First-principles data

RbCu2VS4 (space group Ama2, #40) by rev-vdW-DF2 → unit cell dimension a 7.326 Å, b-axis length 18.115 Å, lattice constant c 5.388 Å; vs experiment: a = 7.382, b = 18.187, c = 5.413 Å (293 K, diffraction, on the paper's own axes)
Ta3PdPt2 (space group P4/mmm) by DFT (r2SCAN) → unit cell dimension a 2.803 Å, lattice constant c 12.30 Å, density 17.87 g/cm3, ⟨dNN⟩ 2.803 Å
Lu3GaO6 (space group Cmc21, #36), pressurized to 12 GPa by DFT (r2SCAN) → unit cell dimension a 8.478 Å, b-axis length 10.59 Å, lattice constant c 5.225 Å, density 9.782 g/cm3, ⟨dNN⟩ 1.976 Å, average nearest-neighbor distance at the 7-coordinate Lu site 2.251 Å
Sn3Mg2Se2Te3 (space group Immm), -0.75% biaxial strain in the (001) plane by hybrid DFT (HSE06) → unit cell dimension a 4.179 Å, b-axis length 6.148 Å, lattice constant c 21.48 Å, density 5.690 g/cm3, ⟨dNN⟩ 2.894 Å, min. Te–1NN distance 2.988 Å
Hf2GeSiO8 (space group I-4, #82), +1.5% (001) biaxial strain by DFT (r2SCAN) → unit cell dimension a 4.851 Å, lattice constant c 10.32 Å, density 8.011 g/cm3, ⟨dNN⟩ 1.795 Å, min. Si–1NN distance 1.668 Å, largest Si–ligand distance in the first coordination shell 1.668 Å
N-Nb2O5, -1.5% (100) biaxial strain by hybrid DFT (HSE06) → unit cell dimension a 28.73 Å, b-axis length 3.728 Å, lattice constant c 17.40 Å, density 4.575 g/cm3, ⟨dNN⟩ 1.841 Å, min. Nb–1NN distance 1.735 Å; vs experiment: unstrained Nb2O5 (phase not stated): density = 4.47 g/cm³ (given as specific gravity)
rock-salt InAs (space group Fm-3m), Ni substituting for In, 1 in 16 by DFT (r2SCAN) → unit cell dimension a 5.656 Å, average nearest-neighbor distance at the 6-coordinate dopant site 2.438 Å, per-atom volume change ΔV/V0 -1.482 %
MgPSe3, sheet by DFT (r2SCAN) → unit cell dimension a 6.423 Å, thickness between the outermost atoms 3.427 Å
tetragonal CsAuBr3 perovskite (space group I4/mmm, #139), -0.8% (001) biaxial strain by DFT (r2SCAN) → unit cell dimension a 7.733 Å, lattice constant c 11.51 Å, density 5.499 g/cm3, ⟨dNN⟩ 2.758 Å, min. Au–1NN distance 2.449 Å, largest Au–ligand distance in the first coordination shell 2.490 Å; vs experiment: unstrained CsAuBr3 (tetragonal distorted perovskite, I4/mmm): a = 7.759, c = 11.308 Å (powder X-ray diffraction)
Ti3VSi2Ge2 (space group Pmmm, #47) by DFT (r2SCAN) → unit cell dimension a 3.580 Å, b-axis length 4.431 Å, lattice constant c 7.465 Å
Cs3Nb2AsSe11 (space group Cc) by r2SCAN-L → unit cell dimension a 15.444 Å, b-axis length 14.052 Å, lattice constant c 10.346 Å, β angle 97.90 deg
CoAlSi (space group P21/m) by DFT (r2SCAN) → unit cell dimension a 4.543 Å, b-axis length 3.863 Å, lattice constant c 4.833 Å
SrMgInAl2 (space group Imm2, #44), substitutional Ba on the Sr site (Ba_Sr), site fraction 1/9 by DFT (r2SCAN) → unit cell dimension a 4.520 Å, b-axis length 4.583 Å, lattice constant c 12.10 Å, average nearest-neighbor distance at the 16-coordinate dopant site 3.656 Å, per-atom volume change ΔV/V0 0.753 %
In5GaSb6 (space group P3m1), at 2 GPa by DFT (r2SCAN) → unit cell dimension a 4.512 Å, lattice constant c 22.36 Å, density 5.791 g/cm3, ⟨dNN⟩ 2.756 Å, min. Ga–1NN distance 2.649 Å, largest Ga–ligand distance in the first coordination shell 2.717 Å
InAlAsSb (space group Pmm2, #25), +1.2% [010] uniaxial strain by DFT (r2SCAN) → unit cell dimension a 4.317 Å, b-axis length 4.391 Å, lattice constant c 12.14 Å, density 4.883 g/cm3, ⟨dNN⟩ 2.623 Å, min. As–1NN distance 2.511 Å
AuCu2GeTe4 (space group I-42m), S substituting for Te, 1 in 16 by DFT (r2SCAN) → unit cell dimension a 6.021 Å, lattice constant c 11.85 Å, average nearest-neighbor distance at the 4-coordinate dopant site 2.348 Å, per-atom volume change ΔV/V0 -2.127 %
CsHg2GaSe4 (space group I222, #23) by DFT (r2SCAN) → unit cell dimension a 6.698 Å, b-axis length 8.482 Å, lattice constant c 9.308 Å, density 5.776 g/cm3, ⟨dNN⟩ 2.602 Å
Ge2Sb4SeTe7 (space group Cm, #8) by r2SCAN+rVV10 → unit cell dimension a 7.303 Å, b-axis length 4.215 Å, lattice constant c 27.82 Å
chalcopyrite CdSiAs2 (space group I-42d) by hybrid DFT (HSE06) → unit cell dimension a 5.912 Å, lattice constant c 10.94 Å, density 5.042 g/cm3, ⟨dNN⟩ 2.434 Å, average distance d_avg from As to the 4 nearest atoms 2.506 Å; vs experiment: a = 5.884, c = 10.882 Å (chalcopyrite, 298 K), density = 5.12 g/cm³ (chalcopyrite, from lattice constants)
Pb7O4(BO3)Br3 (space group C2/c) by rev-vdW-DF2 → unit cell dimension a 16.321 Å, b-axis length 8.994 Å, lattice constant c 21.430 Å, β angle 97.14 deg
B2 ScPd, substitutional Cd on the Pd site (Cd_Pd), site fraction 1/16 by DFT (r2SCAN) → unit cell dimension a 3.308 Å, average nearest-neighbor distance at the 8-coordinate dopant site 2.942 Å, per-atom volume change ΔV/V0 1.191 %
GaAl4Sb5 (space group Cm) by DFT (r2SCAN) → unit cell dimension a 14.47 Å, b-axis length 4.366 Å, lattice constant c 10.68 Å, density 4.449 g/cm3, ⟨dNN⟩ 2.668 Å, ∠(a, c) of the conventional cell 119.5 deg
Cu5AuAg2In6Sn2 (space group Fmm2, #42) by DFT (r2SCAN) → unit cell dimension a 7.220 Å, b-axis length 8.452 Å, lattice constant c 20.04 Å, density 8.998 g/cm3, ⟨dNN⟩ 2.674 Å, min. Ag–1NN distance 2.672 Å
orthorhombic Ru2Si3 by B3LYP → unit cell dimension a 11.197 Å, b-axis length 8.994 Å, lattice constant c 5.593 Å; vs experiment: a = 10.991, b = 8.905, c = 5.495 Å (diffraction, on the paper's own axes)
TaSe5 (space group Cmcm, #63), pressurized to 4.5 GPa by r2SCAN+D3(BJ) → unit cell dimension a 3.445 Å, b-axis length 12.39 Å, lattice constant c 12.02 Å, density 7.450 g/cm3, ⟨dNN⟩ 2.569 Å, min. Se–1NN distance 2.499 Å
L12 Fe3Ga (space group Pm-3m, #221), substitutional Be on the Fe site (Be_Fe), 4.17% Be doping by DFT (PBEsol) → unit cell dimension a 3.588 Å, average nearest-neighbor distance at the 12-coordinate dopant site 2.513 Å, per-atom volume change ΔV/V0 -0.836 %
HfPt2Au (space group I4/mmm, #139), -1% (001) biaxial strain by DFT (r2SCAN) → unit cell dimension a 4.026 Å, lattice constant c 8.147 Å, density 19.26 g/cm3, ⟨dNN⟩ 2.847 Å, min. Au–1NN distance 2.847 Å, largest Au–ligand distance in the first coordination shell 2.864 Å
CaRu2Al3 (space group P4/mmm, #123) by DFT (r2SCAN) → unit cell dimension a 3.085 Å, lattice constant c 10.34 Å, density 5.452 g/cm3, ⟨dNN⟩ 2.641 Å
AsP, substitutional Si on the As site (Si_As) in a sheet, site fraction 1/24 by DFT (r2SCAN) → unit cell dimension a 3.436 Å, b-axis length 5.937 Å, thickness between the outermost atoms 1.609 Å, average nearest-neighbor distance at the 3-coordinate dopant site 2.307 Å, per-atom area change ΔA/A0 0.210 %
Ca2Pd3Al4Ge (space group P-4m2, #115) by DFT (r2SCAN) → unit cell dimension a 4.231 Å, lattice constant c 10.64 Å
BaAgBiS3 (space group P21/m, #11) by DFT (r2SCAN) → unit cell dimension a 8.550 Å, b-axis length 4.172 Å, lattice constant c 9.194 Å, density 5.773 g/cm3, ⟨dNN⟩ 2.762 Å, ∠(a, c) of the conventional cell 105.1 deg
rocksalt YN (space group Fm-3m, #225), -1.5% (111) biaxial strain by hybrid DFT (HSE06) → unit cell dimension a 4.844 Å, density 6.015 g/cm3, ⟨dNN⟩ 2.422 Å, min. Y–1NN distance 2.422 Å, largest Y–ligand distance in the first coordination shell 2.422 Å, strain perpendicular to the (111) plane 0.695 %; vs experiment: unstrained YN (NaCl type, Fm-3m): a = 4.877 Å (296 K); unstrained YN (cubic, Fm-3m): density = 5.87 g/cm³